At the r²SCAN+rVV10 with HSE06 band edges level, P-3m1 Nd2O2Se(0001) on P-6m2 InSe(0001) (remark: 4f levels left out) shows a valence band offset Ev(film) − Ev(substrate) of 1.02 eV and a conduction band offset Ec(film) − Ec(substrate) of 2.90 eV.
At the r²SCAN+U and HSE06 level, CrP2O7 [P21] shows a C44 of 84.4 GPa, a C55 of 34.1 GPa, a C66 of 64.1 GPa, a C15 of -21.0 GPa, a C25 of -29.8 GPa and a C35 of -15.7 GPa.
According to r²SCAN + SOC, holes in Ba2Sn3O8 [C2/m] has a thermoelectric power (TEP) at 900 K with doping of 1e+18 per cubic centimetre of 779 uV/K, a thermoelectric power (TEP) at 900 K with doping of 1e+19 per cubic centimetre of 580 uV/K, a thermoelectric power (TEP) at 900 K with doping of 1e+20 per cubic centimetre of 383 uV/K and a thermoelectric power (TEP) at 900 K with doping of 1e+21 per cubic centimetre of 190 uV/K.
According to DFT (r2SCAN), Li6WN4 [P42/nmc] has an electric field gradient Vzz at W of 24.1 ×10²¹ V/m², a W quadrupolar asymmetry parameter ηQ of 0.00, an electric field gradient Vzz at N of -1.59 ×10²¹ V/m², a N quadrupolar asymmetry parameter ηQ of 0.86, an absolute value of eQV_zz/h at the nitrogen nucleus of 0.784 MHz and a highest pure quadrupole resonance frequency of nitrogen of 0.756 MHz.
According to r²SCAN+U, Li2NiZrO4 [I-4m2] has an electric field gradient Vzz at Ni of 0.93 ×10²¹ V/m², a Ni quadrupolar asymmetry parameter ηQ of 0.00, an absolute value of eQV_zz/h at the nickel nucleus of 3.63 MHz, a highest pure quadrupole resonance frequency of nickel of 1.82 MHz, an electric field gradient Vzz at Zr of -7.13 ×10²¹ V/m² and a Zr quadrupolar asymmetry parameter ηQ of 0.00.
At the AM05 level, OsGaCl6 [R-3m] (remark: not the ground state) shows a net spin moment of 0.00 μB per atom.
According to hybrid DFT (HSE06), Nb8Ag [I4/mmm] (+0.5% biaxial strain in the (001) plane) has a mean density of states in a window of roughly ±0.2 eV centred on EF of 0.769 states/eV per atom, an E_strained − E_unstrained of 0.676 meV/atom and a half-trace of the in-plane stress tensor (compression negative) of 1.123 GPa.
According to DFT (PBEsol), Sr2ScAuO6 [Fm-3m] (on the lattice of Ba2ScAuO6) has a lowest ω_opt(Γ) (< 0 if imaginary) of -139.7 1/cm, a mean electronic dielectric constant ε∞ of 6.058, a zero-frequency electronic refractive index (directional average) of 2.461 and an extraordinary minus ordinary refractive index of 0.000.
According to DFT (r2SCAN), Y5RhIn2 [Pbam] has an atomic volume of 27.2 Å^3/atom.
According to revPBE+D3, α-Mn2SiO4 (remark: D3 may have made this false) has an atomic volume of 11.5 Å^3/atom. In experiments on Mn2SiO4 (Pnma), the volume is 11.61 Å³/atom (diffraction).
According to DFT (r2SCAN), MnPd6Ga3 [P21/m] has an atomic volume of 14.7 Å^3/atom.
According to DFT (r2SCAN), Cr3PtP4 [Pm] has a DOS at EF with SOC of 0.41 per eV per atom and a cohesive energy including spin-orbit coupling of 4.14 eV/atom.
At the DFT (r2SCAN) level, a dilute Al solute in Pd16S7 [I-43m] (remark: it replaces Pd; with a chemical potential of -0.08 eV for the replaced atom) shows an impurity solution energy relative to its pure element of -1.57 eV.
At the DFT (r2SCAN) level, Ti3Ni7As4 [C2/m] shows a calculated E_gap of 0.00 eV.
According to DFT (r2SCAN), HfZr2Sn2 [P4/mbm] has a mean Bader effective charge QB of Hf of 0.83 e, a mean Bader effective charge QB of Zr of 1.15 e and a mean Bader effective charge QB of Sn of -1.56 e.
According to DFT (r2SCAN), Ni7PtSi8 [P-1] has a DOS at EF with SOC of 0.27 per eV per atom and a cohesive energy including spin-orbit coupling of 5.14 eV/atom.
At the r²SCAN+U level, a neutral O-site vacancy (V_O) in SrMn4O8 [C2/m] (site 8j at 0.23 0.24 0.32, O-rich) shows a change in total magnetic moment of 2 μB.
At the r²SCAN+rVV10 level, Fd-3m Ca2Ta2O7(100) on P63mc CdSe(11-20) shows an interfacial work of separation of 0.84 J/m2, a shortest interfacial contact distance of 2.26 angstrom and an interfacial dipole energy of 0.14 eV.
At the r²SCAN+rVV10 with HSE06 band edges level, Te on Se's site in Y2TeSe2 [Immm] shows a (+/0) level relative to the valence band maximum of 0.10 eV and a (+/0) level's depth below the conduction band minimum of 2.04 eV.
At the hybrid DFT (HSE06) level, LaAuZnP2 [P3m1] shows a calculated E_gap of 0.23 eV.
At the r²SCAN+rVV10 level, P63/mmc Nb4AlC3(0001) on Pnma GeSe(100) (remark: this method failed a lab check: work of separation) shows an interfacial work of separation of 2.27 J/m2.
At the r²SCAN+rVV10 level, Cs2(O2)Br [C2/m] shows an atomic volume of 32.6 Å^3/atom.
According to hybrid DFT (HSE06), Cs6AuH3Br2 [C2/m] has a calculated E_gap of 3.25 eV.
According to r²SCAN-L, Au on the Pt site (Au_Pt) (next to 3 Ca, 4 Pt, 3 Sn and 1 Y) in CaYPt4Sn2 [P-6m2] (1 in 16) has a mean density of states in a window of roughly ±0.4 eV centred on EF of 0.462 states/eV per atom.